Simulation summary

formula	space group	case	theory	remark	calculated Eg [eV]	experiment
trigonal InSiTe3	P-31m, no. 162	-	G0W0 with spin-orbit coupling	-	0.94	-
LiAg2Si	Fm-3m	-	DFT (r2SCAN)	-	0.00	-
KNaLi12S7	P4/nmm	-	r2SCAN+rVV10	-	3.75	-
orthorhombic Nb2CsCl7	Fdd2, no. 43	-	hybrid DFT (HSE06)	-	1.75	-
orthorhombic GaRuAc2	Amm2, no. 38	-	r2SCAN+rVV10	-	0.00	-
orthorhombic K2S (potassium sulfide)	Pnma, no. 62	-	r2SCAN+rVV10	-	2.92	-
Li8SrPt	Fm-3m	-	DFT (r2SCAN)	-	0.00	-
rhombohedral ZnMgSe2	R-3m, no. 166	+1% biaxial strain parallel to (0001)	HSEsol	-	1.14	-
rhombohedral AgK2PBr6	R-3, no. 148	-	hybrid DFT (HSE06)	-	1.47	-
wurtzite cadmium oxide	-	-	DFT (r2SCAN)	doubtful: the gap is so narrow that the bands may be crossed or inverted	0.13	CdO (Fm-3m): optical gap = 2.29 eV (polycrystal, direct, Burstein-shifted, electron concentration 0.9 to 1.6e20 cm-3, photocurrent quantum yield spectra)
NbZn2	Fd-3m	-	DFT (PBE)	-	0.00	-
tetragonal K5RbO3	I-4m2, no. 119	-	hybrid DFT (HSE06)	-	1.78	-
orthorhombic SrIF (strontium fluoroiodide)	Pnma, no. 62	-	HSEsol	-	5.16	-
trigonal AlGa2N3	P-3m1, no. 164	-	hybrid DFT (HSE06)	-	3.02	AlGa2N3 (alloy, P63mc): band gap = 4.09 eV (film, photoluminescence peak)
tetragonal SnSr3Br4F4	P4mm, no. 99	-	hybrid DFT (HSE06)	-	3.86	-
rhombohedral BeK4P2	R-3m, no. 166	-	DFT (PBEsol)	-	1.16	-
cubic ZnYbRb2F6	Fm-3m, no. 225	-	hybrid DFT (HSE06)	-	1.61	-
rhombohedral Li8PbO6 (octalithium plumbate)	R-3, no. 148	-	hybrid DFT (HSE06)	-	4.25	-
tetragonal Ba2CaWO6 (barium calcium tungstate)	I4/m, no. 87	-	HSE06@PBE	-	4.71	band gap = 3.6 eV (powder, diffuse reflectance)
double perovskite ZnSr2TeO6	I4/m, no. 87	-	hybrid DFT (HSE06)	-	3.58	ZnSr2TeO6 (C2/m): band gap = 4.14 eV (powder, 298 K, diffuse reflectance)
orthorhombic SrZrO3 (strontium zirconate)	Imma, no. 74	-	HSE06@PBE	-	5.44	-
Sn3S2Cl2	R-3m	-	hybrid DFT (HSE06)	-	0.86	-
anglesite (lead sulfate)	-	-	hybrid DFT (HSE06)	-	5.59	-
rhombohedral Rh3GaO6	R3, no. 146	-	DD-r2SCANH with spin-orbit coupling	-	2.37	-
cubic CuAg3Br4	Pm-3m, no. 221	-	hybrid DFT (HSE06)	-	1.86	-
beta-magnesium arsenide	P-3m1, no. 164	-	hybrid DFT (HSE06)	-	1.52	Mg3As2 (cubic, Ia-3): band gap = 2.6 eV
tetragonal MgNaP	P4/nmm, no. 129	-	DD-r2SCANH	-	3.06	-
monoclinic Ti6O	C2/m, no. 12	-	DFT (PBE)	-	0.00	-
wurtzite zinc oxide	-	+1% [0001] uniaxial strain	HSE06@PBE	-	2.55	unstrained ZnO (P63mc): band gap = 3.2 eV (300 K)
hexagonal Ge3Si3N8	P-6, no. 174	+1% biaxial strain parallel to (0001)	optB88-vdW	-	2.80	-
monoclinic URbO3Cl	P21/m, no. 11	-	DFT (r2SCAN)	-	2.10	-
monoclinic In2BiKO6	C2/m, no. 12	-	hybrid DFT (HSE06)	-	3.09	-